{"formula": "Mg2PH", "sg": "R-3m", "xc": "DFT-HSE06", "lowest optical-branch frequency at the BZ center (negative for an imaginary mode) [cm⁻¹]": -349.5}
{"formula": "SnCl3 (tin chloride)", "sg": "C2/m", "xc": "HSE06+D3", "lowest optical-branch frequency at the BZ center (negative for an imaginary mode) [cm⁻¹]": 16.35}
{"formula": "intermetallic Sc3CuGa5", "sg": "P-62m", "xc": "PET-OMat-S (machine-learned potential)", "lowest optical-branch frequency at the BZ center (negative for an imaginary mode) [cm⁻¹]": 88.79}
{"formula": "WMoTaC3", "sg": "P-6", "case": "on the lattice of WMoCrC3", "xc": "DFT-HSE06", "lowest optical-branch frequency at the BZ center (negative for an imaginary mode) [cm⁻¹]": 193.1}
{"formula": "intermetallic LaAgBi2", "sg": "P4/nmm", "xc": "DFT-HSE06", "lowest optical-branch frequency at the BZ center (negative for an imaginary mode) [cm⁻¹]": 42.09}
{"formula": "GeAs4STe6", "sg": "P-3m1", "xc": "DFT (LDA)", "lowest optical-branch frequency at the BZ center (negative for an imaginary mode) [cm⁻¹]": 18.29}
{"formula": "AgTeF6", "sg": "Fm-3m", "xc": "DFT-HSE06", "lowest optical-branch frequency at the BZ center (negative for an imaginary mode) [cm⁻¹]": 33.18}
{"formula": "GaAl2N3 (gallium aluminum nitride)", "sg": "I-4m2", "case": "uniaxially strained by -3% along [001]", "xc": "DFT-PBEsol", "lowest optical-branch frequency at the BZ center (negative for an imaginary mode) [cm⁻¹]": 215.6, "⟨ε∞⟩": 4.989, "long-wavelength refractive index n∞ averaged over polarisation directions": 2.233, "linear birefringence (e-ray index minus o-ray index)": -0.001, "measured": "GaAl2N3 (alloy, P63mc): refractive index 2.211 (film, along c, prism coupling at 632.8 nm)"}
{"formula": "In3Al2GaSb6 (indium aluminum gallium antimonide)", "sg": "P31m", "case": "ε_biax = +0.75% in the (0001) plane", "xc": "SevenNet-0 (machine-learned potential)", "lowest optical-branch frequency at the BZ center (negative for an imaginary mode) [cm⁻¹]": 44.11}
{"formula": "In4PAsSb2", "sg": "Pmm2", "case": "external pressure of 3 GPa", "xc": "DFT-r2SCAN", "lowest optical-branch frequency at the BZ center (negative for an imaginary mode) [cm⁻¹]": 30.48}
{"formula": "KNa2SbSe3S", "sg": "Cm", "xc": "DFT-r2SCAN", "lowest optical-branch frequency at the BZ center (negative for an imaginary mode) [cm⁻¹]": 50.48, "⟨ε∞⟩": 4.480, "long-wavelength refractive index n∞ averaged over polarisation directions": 2.117}
{"formula": "Ti3C2V", "sg": "P63/mmc", "xc": "DFT-HSE06", "lowest optical-branch frequency at the BZ center (negative for an imaginary mode) [cm⁻¹]": 40.97}
{"formula": "La2CrMoO8 (lanthanum chromium molybdenum oxide)", "sg": "C2", "case": "uniaxially strained by +1% along [001]", "xc": "DFT-PBEsol", "lowest optical-branch frequency at the BZ center (negative for an imaginary mode) [cm⁻¹]": -66.40}
{"formula": "Ca2HfZrSb4 (calcium hafnium zirconium antimonide)", "sg": "P2/m", "xc": "MACE-MPA-0 (machine-learned potential)", "lowest optical-branch frequency at the BZ center (negative for an imaginary mode) [cm⁻¹]": 55.58}
{"formula": "B3P2Sb", "sg": "P-4m2", "xc": "DFT-r2SCAN", "lowest optical-branch frequency at the BZ center (negative for an imaginary mode) [cm⁻¹]": 106.0}
{"formula": "MoTiCN", "sg": "P2/m", "xc": "DFT-PBEsol", "lowest optical-branch frequency at the BZ center (negative for an imaginary mode) [cm⁻¹]": -191.0}
{"formula": "CaIn2SiGe", "sg": "C2/m", "xc": "DFT-r2SCAN", "lowest optical-branch frequency at the BZ center (negative for an imaginary mode) [cm⁻¹]": 52.08}
{"formula": "Cs2Ge2O3", "sg": "R-3m", "case": "on the lattice of Cs2Sn2O3", "xc": "DFT-r2SCAN", "lowest optical-branch frequency at the BZ center (negative for an imaginary mode) [cm⁻¹]": -76.85}
{"formula": "D019 Fe3Ga", "sg": "P6_3/mmc", "case": "+1.6% strain along [0001], no Poisson relaxation", "xc": "PET-OMat-S (machine-learned potential)", "lowest optical-branch frequency at the BZ center (negative for an imaginary mode) [cm⁻¹]": 124.2}
{"formula": "BaSrPdAg", "sg": "Amm2", "case": "+2% biaxial strain in the (001) plane", "xc": "DFT-r2SCAN", "lowest optical-branch frequency at the BZ center (negative for an imaginary mode) [cm⁻¹]": 58.76}
{"formula": "MgTiRhGa", "sg": "F-43m", "xc": "DFT-r2SCAN", "lowest optical-branch frequency at the BZ center (negative for an imaginary mode) [cm⁻¹]": 166.6, "κl,avg (300 K) [W/(m·K)]": 9.770, "lattice thermal conductivity (κxx + κyy + κzz)/3 at 300 K with one isotope per element [W/(m·K)]": 9.883}
{"formula": "2H-ZnSe", "case": "ε_biax = -4.5% in the (10-10) plane", "xc": "DFT-r2SCAN", "lowest optical-branch frequency at the BZ center (negative for an imaginary mode) [cm⁻¹]": 45.57, "⟨ε∞⟩": 6.335, "long-wavelength refractive index n∞ averaged over polarisation directions": 2.517, "measured": "unstrained ZnSe (F-43m): refractive index 2.4 (mean value); unstrained ZnSe (cubic, F-43m): electronic permittivity 5.9"}
{"formula": "Mg2CdZnO4 (magnesium cadmium zinc oxide)", "sg": "I-42m", "xc": "DFT-PBEsol", "lowest optical-branch frequency at the BZ center (negative for an imaginary mode) [cm⁻¹]": 123.9}
{"formula": "intermetallic IrIn6", "sg": "P4/mmm", "case": "external pressure of 4 GPa", "xc": "MACE-MPA-0 (machine-learned potential)", "lowest optical-branch frequency at the BZ center (negative for an imaginary mode) [cm⁻¹]": 43.49}